Computed values

With r2SCAN, we obtain for Na3CuGeSi3 in Pmn21 a total magnetic moment per atom of 0.00 μB per atom.

With r2SCAN, we obtain for the tantalum nickel boride TaNiB in No. 164 a total magnetic moment per atom of 0.00 μB per atom.

With r2SCAN, we obtain for LiSr2RhO6 in Fm-3m a total magnetic moment per atom of 0.40 μB per atom.

Calculations on Mn$_{2}$Ni$_{4}$InGa intermetallic in No. 123 with r2SCAN yield a total magnetic moment per atom of 1.18 μB per atom. In the lab, Mn2Ni4InGa (alloy, Fm-3m) shows a saturation moment per atom of 1.034 μB (6 K, SQUID magnetometry).

Calculations on Ti3ReSe8 in P-3m1, no. 164 with BEEF-vdW yield a total magnetic moment per atom of 0.07 μB per atom.

Calculations on Ru2SO6 in P-1 with r2SCAN+rVV10 yield a total magnetic moment per atom of 0.01 μB per atom.

Calculations on La4Mn3TiO12 in P-1 with r2SCAN+U yield a total magnetic moment per atom of 0.65 μB per atom.

With r2SCAN+rVV10, we obtain for the aluminum niobium oxide Al$_{5}$Nb$_{3}$O$_{12}$ in No. 165 a total magnetic moment per atom of 0.00 μB per atom.

Calculations on KUO$_{2}$S in No. 99 with r2SCAN yield a total magnetic moment per atom of 0.00 μB per atom.

Calculations on Sr2Sb2Te3 in R-3m with rev-vdW-DF2 yield a total magnetic moment per atom of 0.00 μB per atom.

Calculations on the palladium gold fluoride PdAu$_{2}$F$_{8}$ in No. 14 with r2SCAN yield a total magnetic moment per atom of 0.00 μB per atom.

Calculations on Ca$_{2}$CoRhSn$_{4}$ intermetallic in No. 38 with r2SCAN yield a total magnetic moment per atom of 0.00 μB per atom.

Calculations on MgNiMnF6 in P-31c with r2SCAN+U yield a total magnetic moment per atom of 0.33 μB per atom.

With r2SCAN, we obtain for the cobalt aluminum oxide CoAl$_{3}$O$_{6}$ in No. 146 a total magnetic moment per atom of 0.00 μB per atom.

With r2SCAN, we obtain for the lithium cobalt silicide LiCo$_{2}$Si in No. 225 a total magnetic moment per atom of 0.00 μB per atom.

With r2SCAN+U+rVV10, we obtain for the chromium chloride CrCl$_{2}$ in No. 12 a total magnetic moment per atom of 0.00 μB per atom.

With r2SCAN, we obtain for Sr$_{6}$Ca$_{2}$La intermetallic in No. 2 a total magnetic moment per atom of 0.03 μB per atom.

With r2SCAN, we obtain for NaSbP$_{2}$S$_{6}$ in No. 4 a total magnetic moment per atom of 0.00 μB per atom.

Calculations on the iron cobalt germanide Fe$_{2}$Co$_{3}$Ge in No. 65 with r2SCAN yield a total magnetic moment per atom of 1.81 μB per atom.

With r2SCAN+rVV10, we obtain for C$_{14}$H$_{14}$CoN$_{2}$O$_{8}$ in No. 2 a total magnetic moment per atom of 0.00 μB per atom.

Calculations on BaTa$_{7}$Ru$_{4}$ intermetallic in No. 129 with r2SCAN yield a total magnetic moment per atom of 0.00 μB per atom.

Calculations on Ra2CaNpO6 in C2/m with r2SCAN+U yield a total magnetic moment per atom of 0.00 μB per atom.

With r2SCAN, we obtain for Y$_{2}$GaSn intermetallic in No. 11 a total magnetic moment per atom of 0.00 μB per atom.

Calculations on V$_{2}$Pd$_{9}$Ga intermetallic in No. 123 with r2SCAN yield a total magnetic moment per atom of 0.00 μB per atom.

With r2SCAN+rVV10, we obtain for the potassium sodium strontium oxide K$_{2}$Na$_{4}$Sr$_{12}$O$_{15}$ in No. 139 a total magnetic moment per atom of 0.00 μB per atom.

With r2SCAN, we obtain for TiCo3Al2 in Cmmm a total magnetic moment per atom of 0.00 μB per atom.

Calculations on the copper iron oxide CuFeO$_{2}$ in No. 131 with r2SCAN+U yield a total magnetic moment per atom of 0.00 μB per atom. When CuFeO2 (delafossite, rhombohedral, R-3m) is measured, the saturation moment per atom is 1.25 μB (powder, in a saturating field, 8 K, pulsed-field magnetization).

Calculations on bavsiite (BaVSi$_{2}$O$_{7}$) with r2SCAN+U yield a total magnetic moment per atom of 0.00 μB per atom.

With vdW-DF-C09, we obtain for the manganese zinc carbide Mn$_{3}$ZnC in No. 221 a total magnetic moment per atom of 1.44 μB per atom. In experiments on Mn3ZnC (Pm-3m), the saturation moment per atom is 0.942 μB (cubic perovskite, ferromagnetic cubic phase, extrapolated from 231 K).

Calculations on Co3S4 in Fd-3m with r2SCAN yield a total magnetic moment per atom of 0.00 μB per atom.

With r2SCAN, we obtain for kalininite (ZnCr$_{2}$S$_{4}$) a total magnetic moment per atom of 0.86 μB per atom. Experiment gives it a saturation moment per atom of 0.8571 μB (single crystal, in a saturating field, 1.5 K, pulsed-field magnetisation).

With r2SCAN+U, we obtain for the nickel manganese fluoride NiMn$_{2}$F$_{6}$ in No. 146 a total magnetic moment per atom of 0.22 μB per atom.